Computed values

Calculations on Cu3InTiTe4 in P2_1/m with r²SCAN+rVV10 yield a hole effective mass along the b axis of 0.33 m0, a hole eff. mass (8° from a) of 0.53 m0 and a hole effective mass at 8° from the normal to the ab plane of 3.5 m0.

Calculations on MgYPt2 in Fm-3m with PET-MAD-S 1.6 (machine-learned potential) yield a formation enthalpy of -1.1 eV per atom.

With HSE06 with spin–orbit coupling, we obtain for positive charge carriers (holes) in orthorhombic sodium tantalate in Pnma a S at carrier concentration 1e+18 cm⁻³ and T = 300 K of 808 μV K⁻¹, a S at carrier concentration 1e+19 cm⁻³ and T = 300 K of 610 μV K⁻¹, a S at carrier concentration 1e+20 cm⁻³ and T = 300 K of 412 μV K⁻¹ and a S at carrier concentration 1e+21 cm⁻³ and T = 300 K of 221 μV K⁻¹.

With PBEsol, we obtain for Au_Mg in MgAg2GeO4 in I-4 (1 in every 4 substituted) (remark: doubtful: the moment doesn't fit the electron count, so bands are partly filled on this k-mesh) a calculated max. energy gap near E_F of 0.416 eV and a calculated HOMO-LUMO energy gap ΔE_HL of 0.000 eV.

Calculations on Y2Ir7 in R-3m with r²SCAN yield a plasma frequency of 3.02 eV, a Fermi-surface rms average of v_F of 2.74 ×10⁵ m/s, a ρ_0λ product of 16.5 ×10⁻¹⁶ Ω m², a minimum unscreened plasma frequency of 2.45 eV, a Drude plasma energy (maximum over directions) of 3.26 eV and a resistivity–mean free path product along the best axis of 14.9 ×10⁻¹⁶ Ω m².

With r²SCAN, we obtain for Ce4N2Se3 in C2/c a formation enthalpy of -2.1 eV per atom.

Calculations on Bi3SbTe2 in C2/c with r²SCAN+rVV10 yield a density of 8.52 g/cc, an energy relative to the most stable decomposition products of 105 meV per atom, an atomization energy per atom of 2.63 eV per atom and a DOS at E_F of 0.64 per eV per atom.

Calculations on Ca3Pt3Si in C2/m with r²SCAN yield a number of electrons in occupied 5d states per Pt atom of 9.3, a platinum 5d band centre (filled states only, Fermi level at zero) of -3.31 eV, a number of electrons in occupied 3p states per Si atom of 3.0 and a silicon 3p band centre (filled states only, Fermi level at zero) of -3.98 eV.

Calculations on F-43m AlP(110) on I-42d CuAlSe2(110) with r²SCAN+rVV10 with HSE06 band edges (remark: this method missed its lab check) yield a CBO (film − the substrate) of -0.42 eV.

With r²SCAN, we obtain for Ti2PdAl3 in P63/mmc an average Bader volume of Ti of 12.8 Å3, an average Bader volume of Pd of 28.9 Å3 and an average Bader volume of Al of 13.3 Å3.

Experimentally, unstrained GeO2 (P42/mnm) has an electronic permittivity of 4.1 (in the basal plane). Experimentally, unstrained GeO2 (amorphous) has a refractive index of 1.607 (at 589 nm). Calculations on α-PbO2-type germanium dioxide in Pbcn (+0.75% isotropic strain within the (001) plane) with PBEsol yield a lowest zone-center optical phonon frequency (negative if imaginary) of 185.7 cm-1, an orientationally averaged electronic relative permittivity ε_r,∞ of 4.641 and a polarization-averaged long-wavelength refractive index of 2.154.

With r²SCAN, we obtain for Mn3Zn in P4/mmm an on-site magnetic moment m_Zn of -0.08 μ_B.

With r²SCAN with spin–orbit coupling, we obtain for holes in Sr2InTaO6 in C2/m a S at carrier concentration 1e+18 cm⁻³ and T = 900 K of 883 μV K⁻¹, a S at carrier concentration 1e+19 cm⁻³ and T = 900 K of 685 μV K⁻¹, a S at carrier concentration 1e+20 cm⁻³ and T = 900 K of 486 μV K⁻¹ and a S at carrier concentration 1e+21 cm⁻³ and T = 900 K of 290 μV K⁻¹.

With r²SCAN, we obtain for BaMgCu in P-62m an average Bader volume of Ba of 30.5 Å3, an average Bader volume of Mg of 17.7 Å3 and an average Bader volume of Cu of 37.7 Å3.

Calculations on MnRu4CuGa2 in P4/mmm with PET-OMat-S (machine-learned potential) yield a formation enthalpy of -0.1 eV per atom.

With HSE06, we obtain for LiVCl3 in C2/m a maximum absolute local magnetic moment on V (atomic-sphere integration) of 2.50 μ_B.